Calculated properties

| Formula | Space group | Case | Functional | Remark | Average volume per atom [Å³ per atom] | lab value |
|---|---|---|---|---|---|---|
| orthorhombic BiAgPd$_{3}$Ni$_{3}$ | Amm2, #38 | ISPIN = 1 | DFT (PBEsol) | - | 14.3 | - |
| PbFCl-type zirconium oxysulfide | - | - | DFT (PBEsol) | - | 13.4 | ZrOS (P213): volume = 15.40 Å³/atom (diffraction) |
| CrW2Te2Se4 | Pc | - | r2SCAN+rVV10 | - | 22.2 | - |
| Rb2Zn3RuF12 | R-3m | - | r2SCAN meta-GGA | - | 15.8 | - |
| ScPtGa2 | Cmcm | - | r2SCAN meta-GGA | - | 16.9 | - |
| GaIn3As2Sb2 | Pm | - | rev-vdW-DF2 | - | 30.7 | - |
| trigonal Ge$_{2}$Si | P3m1, #156 | (0001)-plane biaxial strain: -1.5% | GFN1-xTB (tight binding) | - | 23.1 | - |
| orthorhombic Al$_{4}$PdSr | Pmma, #51 | - | r2SCAN meta-GGA | - | 20.1 | - |
| triclinic ZrAs$_{2}$Se$_{5}$ | P$\bar{1}$, #2 | - | r2SCAN+rVV10 | - | 26.5 | - |
| Li4AlRh3O8 | R-3m | - | r2SCAN meta-GGA | - | 9.1 | - |
| Ti4Mn3Rh | P4/mmm | -1.5% uniaxial strain along [110] | DFT (PBEsol) | - | 13.0 | - |
| Nb4B | Cmcm | - | r2SCAN meta-GGA | - | 15.4 | - |
| hexagonal PtMo | P$\bar{6}$m2, #187 | - | PET-MAD-S 1.6 (machine-learned potential) | - | 15.3 | - |
| Al5MnY | No. 123 | - | r2SCAN meta-GGA | - | 18.2 | - |
| GdCuSb2 | P4/nmm | - | r2SCAN meta-GGA | - | 23.1 | - |
| CsPbIBr2 | Cmc21 | - | PET-OMat-S (machine-learned potential) | - | 43.6 | - |
| tetragonal ordered Ta$_{0.5}$Nb$_{2.5}$Pt | P$\bar{4}$m2, #115 | - | r2SCAN meta-GGA | - | 17.3 | - |
| monoclinic AuNa$_{4}$IBrCl | P2/m, #10 | - | MACE-MPA-0 (machine-learned potential) | - | 28.5 | - |
| tetragonal GaPd$_{2}$Pt | P4/mmm, #123 | - | HSE06 hybrid DFT | - | 14.7 | - |
| NaCaTiBiO6 | F-43m, No. 216 | - | r2SCAN meta-GGA | - | 12.7 | - |
| Ga7S10 | R32 | - | r2SCAN meta-GGA | - | 22.6 | - |
| hexagonal Al$_{2}$W | P6$_{4}$22, #181 | at p = 6 GPa | PET-MAD-S 1.6 (machine-learned potential) | - | 14.6 | - |
| tetragonal Mo$_{3}$Co$_{4}$ | I4/mmm, #139 | - | EAM (force field) | doubtful: it relaxed to a cell whose proportions differ from the given one's by over 8% | 13.4 | - |
| hexagonal V$_{4}$GeAsN$_{2}$ | P$\bar{6}$m2, #187 | - | r2SCAN meta-GGA | - | 11.9 | - |
| cubic PtIrNb$_{6}$ | Pm$\bar{3}$, #200 | - | r2SCAN meta-GGA | - | 17.2 | - |
| K2Ca2PAs | P4mm | - | HSE06 hybrid DFT | - | 32.5 | - |
| Mn2FeGe | P4/mmm | - | r2SCAN meta-GGA | - | 13.1 | - |
| tetragonal Ni$_{6}$CrSb | P4/mmm, #123 | +1.6% [110] uniaxial strain | DFT (PBEsol) | - | 11.6 | - |
| tetragonal Rb$_{3}$SiF$_{7}$ | P4/mbm, #127 | - | r2SCAN meta-GGA | - | 16.4 | volume = 16.77 Å³/atom (diffraction) |
| tetragonal ordered Hg$_{0.5}$Cd$_{0.5}$S$_{0.75}$Te$_{0.25}$ | P4mm, #99 | - | DFT (PBEsol) | - | 22.7 | - |
| BaRu2AsP | I4mm | - | r2SCAN meta-GGA | - | 20.7 | - |
| orthorhombic LuCo$_{2}$CmO$_{6}$ | Pmc2$_{1}$, #26 | - | r2SCAN+U | - | 10.5 | - |